Calculated properties

[r²SCAN] IO3Rb (R3m): bulk modulus = 27 GPa
[r2SCAN+rVV10] Cd3I2Te2 (P-4m2): net moment = 0.0 μB/atom
[r²SCAN] Cd2SSe2Sn (I4mm), in the unit cell of Pb2SnSSe2: density of states within about 0.2 eV of the Fermi level = 0.146 states/eV per atom
[r²SCAN] BaZn5 (Cmcm): computed band gap = 0.0 eV
[r2SCAN+rVV10] La3LuS4 (Pm-3m): density of states within about 0.4 eV of the Fermi level = 0.503 states/eV per atom
[PET-OMAD-S (machine-learned potential)] BaCu2Se2 (I4/mmm): volume = 21 Å³/atom; vs lab value: volume 21.52 Å³/atom (diffraction)
[r2SCAN with independent particles and HSE06's gap, where absorption reaches 1 per μm] B2CaCdO5 (Pc), gap: HSE06, wavelength: 589, thickness: 500: photon energy at which absorption reaches 1 per μm = 5.34 eV
[PBEsol+DMFT at 1200 K with a fixed double counting] BBeFe4 (P4/mcc), double counting: fixed, kelvin: 1200: magnetic ions' share of the states at the poorer edge of the gap by DMFT, taken as 0 if there is no gap or a wide band sets it = 0.0 %
[VASP (PBEsol)] Ga-doped Si (10^20 cm⁻³) grown at 800 °C: log10 of the holes per cm³ = 20.00, log10 of the compensating charge per cm³ = 13.25, supersaturation = 0.107 eV
[r²SCAN] Lu2O4Pb (Pnma): volume = 14 Å³/atom
[r2SCAN+rVV10] FO3Tl3 (Pm): density = 8.74 g/cm³, energy above competing phases = 130 meV/atom, cohesive energy = 3.37 eV/atom
[r2SCAN+rVV10] BrCl4ILa4 (Cm): energy of formation = -2.1 eV/atom
[VASP (PBEsol)] crystal of SnSe grown at anion share 1 and a temperature of 360 °C, with sodium doping of 10^18.33 per cm³: log10 of the holes per cm³ = 19.72, log10 of the solubility per cm³ = 20.43, supersaturation = -0.417 eV
[a calculation of effective masses (r2SCAN on HSE06's structure, without spin-orbit coupling)] Ag4SSe (P21/m): hole mass in the lightest direction = 0.29 mₑ, hole mass in the heaviest direction = 1.73 mₑ, holes' distance to the next band at their edge = 0.40 eV, electrons' least distance to the next band, among the states near their edge = 0.21 eV, holes' least distance to the next band, among the states near their edge = 0.19 eV, mean mass of the heavier carrier in r2SCAN = 0.62 mₑ
[r²SCAN] AuK3Li2 (P4/nmm): volume = 46 Å³/atom
[LDA] CCaN2 (R-3m): volume = 14 Å³/atom; vs lab value: volume 14.54 Å³/atom (diffraction)
[r²SCAN] BiHfO6Sb (P312): volume = 14 Å³/atom
[HSE] Be2Br2F3K (P321): energy of formation = -2.6 eV/atom
[AM05] galena (PbS) (Fm-3m), at 1.5 GPa: computed band gap = 0.3 eV; vs lab value: PbS (galena, Fm-3m) at ambient pressure: band gap 0.4 eV
[HSE06@PBE] Al4AsP3 (P-4m2): computed smallest direct gap = 2.195 eV
[HSE] Cs3F2O6TlV2 (P-3m1): computed band gap = 4.6 eV
[r2SCAN+rVV10] RbMg4Bi2Te (P4/mmm): energy of formation = -0.5 eV/atom
[r²SCAN] Bi2Li3Mg (I-42d): density = 5.30 g/cm³, energy above competing phases = 200 meV/atom, states at Fermi level = 0.45 per eV per atom
[GGA-PBEsol] fcc Ag: density of states within about 0.4 eV of the Fermi level = 0.277 states/eV per atom
[r2SCAN+rVV10, from the optical spectrum] GaNaSb2Tl2 (Ibam): plasma energy of the free electrons = 2.25 eV
[PBE0@PBE] Bi3AlO6 (R3): computed smallest direct gap = 4.288 eV
[r²SCAN] Cs4Ni2Co2O9 (P-3m1): largest atomic moment = 2.68 μB, magnetisation = 0.00 T
[r2SCAN+rVV10] MoSeTe (Cm), 2D sheet, 3 ML (remark: doubtful: it includes the strain energy of another functional's geometry): cleavage energy = 0.3 J/m2
[self-consistent phonons (a learned potential corrected by r2SCAN, on DFT's structure as the potential relaxed it when warm)] CuScSeTe (P21/m), temperature: 300: lowest static frequency in the superlattice at 300 K by SCPH in a potential corrected to r2SCAN = 23 cm⁻¹, static frequency of the softest mode that doubles the cell at 300 K by SCPH in a potential corrected to r2SCAN = 28 cm⁻¹, static frequency of the lowest optical mode at Γ at 300 K by SCPH in a potential corrected to r2SCAN = 66 cm⁻¹, static frequency of the lowest optical mode at Γ, if it's polar, at 300 K by SCPH in a potential corrected to r2SCAN = 66 cm⁻¹, anharmonicity σ at 300 K by SCPH in a potential corrected to r2SCAN = 0.28, volume at 300 K by SCPH in a potential corrected to r2SCAN = 24.90 Å³ per atom
[GGA-PBEsol] Nb4RuSb4 (I4/m): density = 8.61 g/cm³, states at Fermi level = 0.68 per eV per atom
[r2SCAN+rVV10] altaite (PbTe): density = 8.10 g/cm³, energy above competing phases = -284 meV/atom, cohesive energy = 3.27 eV/atom; vs lab value: density 8.219 g/cm³ (NaCl-type), cohesive energy 465 kJ/mol (heats of formation)
[LDA] CdSe3Zn2 (I-4m2), in the unit cell of MgZn2Se3: computed band gap = 0.9 eV